Crystal, Space group, System, experimental value, Functional, Result
Ga₃Al₄Si₃As₆, "R3m, rhombohedral", -, -, "PBEsol, quasi-harmonic to first order, at constant pressure, with the electrons' part, if any", Cp at 300 K (PBEsol) 358 J/(mol K)
Sn₂Re₆Se₁₁, "R-3c, rhombohedral", temperature: 300, -, "self-consistent phonons (a learned potential corrected by r²SCAN, on DFT's structure as the potential relaxed it when warm)", vibrational free energy at 300 K from SCPH with an r2SCAN-corrected potential -28.2 meV/atom; SCPH vibrational entropy S_vib at 300 K (r2SCAN-corrected potential) 676 J/(mol K); SCPH anharmonicity σ at T = 300 K excluding zero-point fluctuations (interatomic potential corrected to the r2SCAN level) 0.19
MnMo₂O₇, "R-3, rhombohedral", -, -, "PET-OMat, harmonic (on a structure that the potential relaxed and DFT didn't)", "upper edge divided by lower edge of the lowest-frequency gap in the phonon spectrum computed with a machine-learning force field (1 without a gap) 1.04; ZPE (MLIP) 64.4 meV/atom; S_vib (298 K, MLIP) 254 J/(mol K); harmonic phonon heat capacity at 298 K calculated with a machine-learned potential 192 J/(mol K)"
KF, "Fm-3m, cubic", -, "linear thermal expansion coefficient 31.7 10⁻⁶/K (NaCl structure, 300 K, dilatometer), Grüneisen parameter 1.45 (298 K, thermal expansion), heat capacity 49 J/(mol K) (300 K), standard entropy 66.57 J/(mol K) (298 K)", DFT (PBEsol), direction-averaged CLTE at 300 K 33.40 ppm/K; Grüneisen parameter at 300 K 1.619; Cp(300 K) 49.52 J/(mol K); entropy at 298.15 K 66.64 J/(mol K)
TiRuAs, "Pnma, orthorhombic", -, -, "PET-MAD, harmonic (on a structure that the potential relaxed and DFT didn't)", "upper edge divided by lower edge of the lowest-frequency gap in the phonon spectrum computed with a machine-learning force field (1 without a gap) 1.04; ZPE (MLIP) 34.3 meV/atom; S_vib (298 K, MLIP) 92.4 J/(mol K); harmonic phonon heat capacity at 298 K calculated with a machine-learned potential 69.6 J/(mol K)"
Ba₃La₂Al₂O₇(O₂)₂, "I4/mmm, tetragonal", -, -, "PBEsol, harmonic", upper bound over lower bound of the lowest phononic bandgap from DFT-PBEsol (taken as 1 without a gap) 1.29; zero-point vibrational energy calculated with PBEsol 56.5 meV/atom; vibrational entropy at 298 K (PBEsol) 427 J/(mol K)
CuAu-ordered Ga₂PAs, -, -, "GaP0.5As0.5 (alloy, F-43m): linear thermal expansion coefficient 5.91 10⁻⁶/K (lattice constant measurements)", PET-OMAD-S (machine-learned potential), lowest zone-center optical phonon frequency (negative if imaginary) 83.08 cm-1; direction-averaged CLTE at 300 K 4.635 ppm/K; linear thermal expansivity normal to the c-axis at 300 K 8.408 ppm/K; linear thermal expansivity along c at 300 K -2.911 ppm/K; Grüneisen parameter at 300 K 0.562; Cp(300 K) 90.92 J/(mol K)
ThTiAsH, "P4/nmm, tetragonal", -, -, "PBEsol, harmonic", upper bound over lower bound of the lowest phononic bandgap from DFT-PBEsol (taken as 1 without a gap) 1.1; zero-point vibrational energy calculated with PBEsol 64.5 meV/atom; vibrational entropy at 298 K (PBEsol) 102.8 J/(mol K); vibrational heat capacity at 298 K from PBEsol harmonic phonon calculations 76.8 J/(mol K)
TaRe, "Pm-3m, cubic", -, -, "PBEsol, quasi-harmonic to first order, at constant pressure", Cp at 300 K (PBEsol) 48.2 J/(mol K)
ZrSiO, "P4/nmm, tetragonal", -, -, DFT (PBEsol), entropy at 298.15 K 61.68 J/(mol K)
Ir₂GeSi, "Pmc2₁, orthorhombic", -, -, "r²SCAN, harmonic, at constant volume", r2SCAN harmonic phonon heat capacity at 298 K 91.6 J/(mol K)
Mg₃Sb₂, "P-3m1, trigonal", under 3 GPa, Mg3Sb2 (P-3m1) at ambient pressure: standard entropy 136.7 J/(mol K) (298 K), PET-OMAD-S (machine-learned potential), entropy at 298.15 K 174.75 J/(mol K)